Formula & Space group & Case & Method & Remark & Result & experiment \\
\hline
4H-SiC channel with a Si$_{0.9}$Ca$_{0.1}$O$_{1.9}$ dielectric & - & - & r2SCAN with hybrid band edges & a learned potential made the glass & valence band offset (barrier for holes) 2.684 eV & - \\
zinc metaphosphate & Cc, #9 & - & r2SCAN & - & conduction-band effective mass along b 0.51 m_e; electron effective mass along a 0.51 m_e; electron effective mass m$_{e}$* along the c direction 0.54 m_e & - \\
MoVTe$_{4}$ & P$\bar{6}$m2, #187 & - & r2SCAN+rVV10 & - & lowest Γ-point phonon frequency excluding acoustic modes (imaginary reported as negative) 22.69 cm⁻¹ & - \\
Ba$_{2}$PdBi$_{3}$ & Pmm2, #25 & - & r2SCAN+rVV10 & - & 5p-projected electron count per Ba site in the occupied bands 6.0; mean energy of the filled barium 5p states measured from the Fermi level -13.83 eV; 4d-projected electron count per Pd site in the occupied bands 9.5; mean energy of the filled palladium 4d states measured from the Fermi level -2.49 eV; 6s-projected electron count per Bi site in the occupied bands 1.8; mean energy of the filled bismuth 6s states measured from the Fermi level -10.62 eV & - \\
Ba$_{3}$MgNp$_{2}$O$_{9}$ & C2, #5 & - & r2SCAN+U & - & absolute local spin moment on Np including SOC 1.64 μ_B & - \\
Y$_{3}$Co$_{4}$B$_{4}$N$_{3}$ & I4/mmm, #139 & - & r2SCAN & - & unscreened free-carrier plasma energy ħω_p 2.30 eV; minimum unscreened plasma energy over polarizations 1.48 eV; energy of the lowest plasmon mode 14.40 eV; solar absorptance of an opaque sample 50 %; luminous transmittance of a 10 nm thick film 31 %; bandwidth of hyperbolic dispersion 0.00 eV & - \\
rock-salt lithium chloride & Fm$\bar{3}$m, #225 & - & r2SCAN & - & static dielectric constant κ 12.3 & static permittivity = 12 (table mostly at 300 K) \\
BWO & P4$_{2}$/mnm, #136 & - & r2SCAN & has imaginary modes; without LO-TO splitting & highest phonon wavenumber at q = 0 (without LO–TO splitting) 806 cm⁻¹ & Bi2WO6 (orthorhombic Aurivillius, Pca21): highest zone-centre phonon = 816 cm⁻¹ (powder, 300 K, Raman) \\
Pt$_{2}$Au$_{3}$ & R$\bar{3}$m, #166 & +2% biaxial strain parallel to (0001), zero out-of-plane strain & EAM (force field) & - & lowest Γ-point phonon frequency excluding acoustic modes (imaginary reported as negative) 24.82 cm⁻¹ & - \\
Na$_{4}$BiIn$_{3}$S$_{8}$ & R$\bar{3}$m, #166 & - & r2SCAN & - & n-type DOS effective mass 0.75 m_e; effective conduction band density of states (300 K) 1.6e+19 per cm³; energy separation between the two lowest conduction bands 0.00 eV; effective mass of holes 1.2 m_e; DOS effective mass m*$_{DOS}$ (holes) 4.7 m_e; hole effective density of states (Nv) at 300 K 2.5e+20 per cm³ & - \\
dicopper tin trisulfide & Cmc2$_{1}$, #36 & electron transport & HSE06 with spin–orbit coupling & - & maximum S²σ/τ at 300 K 1.4 ×10¹⁰ W/(m K² s); maximum S²σ/τ at 600 K 8.3 ×10¹⁰ W/(m K² s); maximum S²σ/τ at 900 K 17 ×10¹⁰ W/(m K² s) & - \\
rhombohedral SmSI(0001) with an AlB2-type YSi$_{2}$(11$\bar{2}$0) overlayer & - & - & r2SCAN+rVV10 & - & closest atomic contact across the interface 3.41 Å; interfacial dipole 0.00 eV & - \\
CaLu2O4 & Pnma & at 300 K & r2SCAN & - & cubic force at classical thermal amplitudes (% of harmonic) 15; percentage share of four-phonon interactions in the scattering of heat-conducting phonons 14; percentage of κ$_{lat}$ carried by phonon coherences 15 & - \\
Ra$_{2}$YV$_{3}$O$_{8}$ & Cmmm, #65 & - & r2SCAN+U & - & absolute local spin moment on V including SOC 1.41 μ_B & - \\
AgGeBO$_{4}$ & I$\bar{4}$, #82 & - & r2SCAN & - & bulk-to-shear modulus ratio 3.06; speed of sound (longitudinal) 5.96 km s⁻¹; v$_{t}$ 2.85 km s⁻¹; mean acoustic wave velocity 3.20 km s⁻¹; T$_{D}$ 417 K; lower limit of lattice thermal conductivity 1.2 W/(m·K) & - \\
LaRhSi2 & Pnma & - & r2SCAN & - & imaginary part of the dielectric constant due to interband transitions at 0.5 eV 42; imaginary part of the dielectric constant due to interband transitions at 0.75 eV 38; imaginary part of the dielectric constant due to interband transitions at 1 eV 48; imaginary part of the dielectric constant due to interband transitions at 1.25 eV 34; imaginary part of the dielectric constant due to interband transitions at 1.5 eV 24; imaginary part of the dielectric constant due to interband transitions at 2 eV 15 & - \\
NbMo$_{7}$ & P4/mmm, #123 & external pressure of 10 GPa & PBEsol & - & N(E) within ~0.2 eV of E$_{F}$ 0.532 states/eV per atom & - \\
GeSb4S7 & P-3m1 & - & r2SCAN+rVV10 & - & electron effective mass m* 0.23 m_e & - \\
Ta$_{7}$Nb$_{5}$ & Cmmm, #65 & Mo substituting for Nb (MoNb) (site 3 of 3), sublattice concentration 1/10 & r2SCAN+SOC & doubtful: it includes the strain energy of another functional's geometry & ΔE$_{sub}$ -0.27 eV & - \\
diplatinum silicide & P$\bar{6}$2m, #189 & - & r2SCAN with spin–orbit coupling & The undoped crystal's own electrons and holes change the coefficient by 10 μV/K or more up to 10²¹ per cm³ at 300 K, up to 10²¹ at 600 K and up to 10²¹ at 900 K, and the second set's often at heavier doping and lower temperature too. Those values hang on the overlap, and on giving electrons and holes the same relaxation time. HSE06 gives these bands no gap & undoped electrical conductivity over relaxation time at 300 K 280 ×10¹⁸ per Ω m s; undoped electrical conductivity over relaxation time at 600 K 270 ×10¹⁸ per Ω m s; undoped electrical conductivity over relaxation time at 900 K 270 ×10¹⁸ per Ω m s & - \\
magnesium dititanate & C2/c, #15 & - & r2SCAN & - & average on-site IFC (Mg) 164 N/m; average on-site IFC (Ti) 369 N/m; average on-site IFC (O) 217 N/m & - \\
strontium tungsten oxide & Cmc2$_{1}$, #36 & - & HSE06 & - & calculated minimum direct energy gap 3.895 eV & - \\
Na$_{3}$(CN$_{2}$)(N$_{3}$) & Pm$\bar{3}$m, #221 & (100) surface plane & r2SCAN & - & γ$_{surf}$ 0.52 J/m² & - \\
Rh4ZnAl3 & I4/mmm & - & r2SCAN & - & minimum rhodium–aluminum bond distance d$_{min}$ 2.56 Å; minimum rhodium–zinc bond distance d$_{min}$ 2.59 Å & - \\